Simulation summary

formula & space group & case & measured & functional & remark & result \\
\hline
P2$_{1}$/c As$_{2}$S$_{3}$(010)/R-3m Bi$_{2}$Te$_{3}$(0001) & - & - & - & r²SCAN+rVV10 & - & separation work 0.246 J/m^2; minimum distance across the interface d$_{min}$ 3.42 Å; dipole potential step across the interface 0.111 eV \\
TiVMn$_{2}$ & P4/mmm & - & - & r2SCAN & - & ω$_{p}$ 4.66 eV; Fermi-surface rms average of v$_{F}$ 4.14 ×10⁵ m/s; figure of merit ρ$_{0λ}$ 10.3 ×10⁻¹⁶ Ω m²; lowest free-carrier plasma energy 4.54 eV; ħω_p (max) 4.72 eV; resistivity–mean free path product along the best axis 10.0 ×10⁻¹⁶ Ω m² \\
SnP$_{3}$ (tin triphosphide) & R-3m & neutral P vacancy, P-rich & - & r2SCAN & ends as Sn on P's site beside a vacancy of Sn & E$_{form}$ 1.18 eV \\
K$_{3}$Sn(HF$_{2}$)F$_{6}$ & C2/c & - & - & r2SCAN & - & electric field gradient V$_{zz}$ at Sn 2.09 ×10²¹ V/m²; quadrupole asymmetry parameter for tin 0.54; electric field gradient V$_{zz}$ at H 0.79 ×10²¹ V/m²; quadrupole asymmetry parameter for hydrogen 0.27; absolute value of the nuclear quadrupole coupling constant of hydrogen 0.054 MHz; max. NQR freq. (H) 0.044 MHz \\
RbNa$_{2}$CrO$_{4}$ & I-42m & - & - & r²SCAN+U, with HSE06's ε∞ & - & max. Gamma-point phonon frequency (incl. LO/TO splitting) 890 cm-1 \\
ScI$_{3}$ (scandium(III) iodide) & R-3 & native I interstitial, in the growth that favours it most & - & r²SCAN+rVV10 with HSE06 band edges & - & defect formation energy at the valence band maximum (q = +1) 1.81 eV; defect formation energy at the valence band maximum (q = 0) 3.01 eV; defect formation energy at the valence band maximum (q = -1) 4.68 eV \\
Y6AlTe5 & C2/m & - & - & r²SCAN+rVV10 & - & mean imaginary part of the interband dielectric function from 800 to 2500 nm 9.2 \\
Hf$_{3}$FeN & Cmcm & - & - & r2SCAN & - & magnitude of m$_{s}$(Fe) with SOC 1.67 Bohr magnetons \\
Ni$_{7}$As & Fm-3m & - & - & r2SCAN & - & mass density 9.27 g/cm³; formation energy ΔE$_{cp}$ relative to the most competing phases 42 meV per atom; cohesive energy (E$_{coh}$) 4.48 eV atom⁻¹; DOS at E$_{F}$ 0.89 per eV per atom \\
CrTi$_{3}$S$_{6}$ & R-3 & - & - & r2SCAN & - & electric field gradient V$_{zz}$ at Cr -1.11 ×10²¹ V/m²; quadrupole asymmetry parameter for chromium 0.00; absolute value of the nuclear quadrupole coupling constant of chromium 4.03 MHz; max. NQR freq. (Cr) 2.02 MHz; electric field gradient V$_{zz}$ at S 2.89 ×10²¹ V/m²; quadrupole asymmetry parameter for sulfur 0.59 \\
cubic Sr2CdWO6 & - & - & - & r2SCAN & - & splitting of the top two valence bands 0.00 eV \\
K$_{3}$BeZr$_{6}$Cl$_{15}$ & C2/c & - & - & r²SCAN+rVV10 shifted to the HSE06 gap & - & refractive index extrapolated to infinite wavelength 2.28; electronic dielectric constant 5.21; 589 nm refractive index 2.42; long-wavelength Δn 0.024; birefringence at a wavelength of 589 nm 0.020; energy at which direct absorption first reaches 1 per micrometre 1.66 eV \\
RuCu$_{2}$ & P-3m1 & - & - & HSE06 & - & atomic volume 12.5 Å3/atom \\
LiBaAs & P-6m2 & - & - & r²SCAN+rVV10 and r²SCAN & - & Fröhlich α (electrons) 0.879; binding energy of the electron polaron 19 meV; electron polaron effective mass 0.24 m_e; hole–LO-phonon Fröhlich coupling α$_{h}$ 1.09; polaronic binding energy of a hole 23 meV; effective mass of the hole polaron 0.33 m_e \\
Ge$_{4}$Si$_{5}$C$_{3}$ & P3m1 & neutral Si vacancy (site 4 of 5), 48-atom cell & - & MVS & - & near-Fermi-level density of states (DOS, window half-width ≈ 0.4 eV) 0.110 states/eV per atom \\
MnPa2S5 & Pbam & - & - & r2SCAN & - & net magnetic moment μ 0.00 Bohr magnetons per atom \\
YAlGe & I4/mmm & - & YAlGe (Cmcm): volume 20.31 Å³/atom (diffraction) & r2SCAN & - & atomic volume 20.3 Å3/atom \\
Ca$_{4}$In$_{3}$Ge & P4/mmm & - & - & r2SCAN & - & occupation n_5s per In atom 1.6; mean energy of the filled indium 5s states measured from the Fermi level -5.32 eV; occupation n_5p per In atom 2.7; mean energy of the filled indium 5p states measured from the Fermi level -1.64 eV; occupation n_4s per Ge atom 1.8; mean energy of the filled germanium 4s states measured from the Fermi level -8.16 eV \\
LaNiCu$_{2}$ & P-1 & - & - & r2SCAN & - & bare intraband plasma frequency ħω_p 3.30 eV; minimum unscreened plasma energy over polarizations 2.78 eV; lowest plasmon energy ħω_pl 11.73 eV; solar absorptance of an opaque sample 43 %; T$_{vis}$ of a 10 nm film 24 %; width of the hyperbolic region 0.00 eV \\
VPt$_{6}$In & P4/mmm & - & - & r²SCAN with spin–orbit coupling & - & m$_{orb}$(V) for M ∥ c 0.069 Bohr magnetons; m$_{L}$(V) with spins along the a direction 0.048 Bohr magnetons \\
Y$_{9}$In$_{3}$N$_{2}$ & P-3m1 & - & - & r2SCAN & - & elastic compliance sum S$_{11}$ + S$_{12}$ at 0 K 6.24 1/TPa; S$_{13}$ at 0 K -1.55 1/TPa; S$_{33}$ at 0 K 7.93 1/TPa \\
CaPd$_{5}$Ge$_{2}$ & Immm & - & - & r2SCAN & - & density of states at the Fermi energy 0.40 per eV per atom \\
HgSnSeTe & R3m & - & - & r²SCAN+rVV10 & - & theoretical band gap 0.00 eV \\
Hf$_{2}$AuAl & P4/mmm & - & - & r2SCAN & - & absolute value of the nuclear quadrupole coupling constant of aluminum 9.49 MHz; max. NQR freq. (Al) 2.85 MHz \\
Rb$_{2}$FeF$_{5}$ & Pnma & at 300 K & - & r²SCAN+U & - & median MFP of heat-carrying phonons 6.4 nm; κ-weighted median phonon speed 1.9 km s⁻¹; τ$_{median}$ of heat-conducting phonons 3.0 ps \\
BiAlCrO6 & P42nm & - & - & r2SCAN & - & energy offset ΔE to the next same-spin valence band 0.00 eV \\
Pd$_{5}$Te$_{2}$ & C2/m & - & - & r2SCAN & - & ω$_{p}$ 4.02 eV; Fermi-surface rms average of v$_{F}$ 4.53 ×10⁵ m/s; figure of merit ρ$_{0λ}$ 14.8 ×10⁻¹⁶ Ω m²; lowest free-carrier plasma energy 3.03 eV; ħω_p (max) 4.54 eV; resistivity–mean free path product along the best axis 12.3 ×10⁻¹⁶ Ω m² \\
YTi$_{2}$Si$_{4}$ & Immm & - & - & r2SCAN & - & 44 component of the elastic stiffness tensor in Voigt notation 76.8 GPa; 55 component of the elastic stiffness tensor in Voigt notation 58.1 GPa; 66 component of the elastic stiffness tensor in Voigt notation 104 GPa \\
BaGaPaO$_{5}$ & C2/c & - & - & r2SCAN & - & Ga–O nearest-neighbor distance 1.86 Å; Pa–O nearest-neighbor distance 2.13 Å; Ba–O nearest-neighbor distance 2.60 Å \\
C$_{7}$H$_{17}$NO$_{7}$S & P-1 & - & - & r²SCAN+rVV10 & - & E$_{hull}$ 171 meV per atom; cohesive energy (E$_{coh}$) 4.24 eV atom⁻¹; mass density 1.67 g/cm³ \\
YGaTe$_{2}$ & R-3m & - & - & r²SCAN+rVV10 & - & volume-normalised absorption cross-section of a small spherical particle in water over 400–700 nm 3.8 μm²/μm³; volume-normalised absorption cross-section of a small spherical particle in water over 700–1350 nm 0.11 μm²/μm³ \\
AgInTeSe & Cc & - & - & r²SCAN+rVV10 & - & modulus of elasticity in shear 13 GPa; modulus of elasticity 36 GPa \\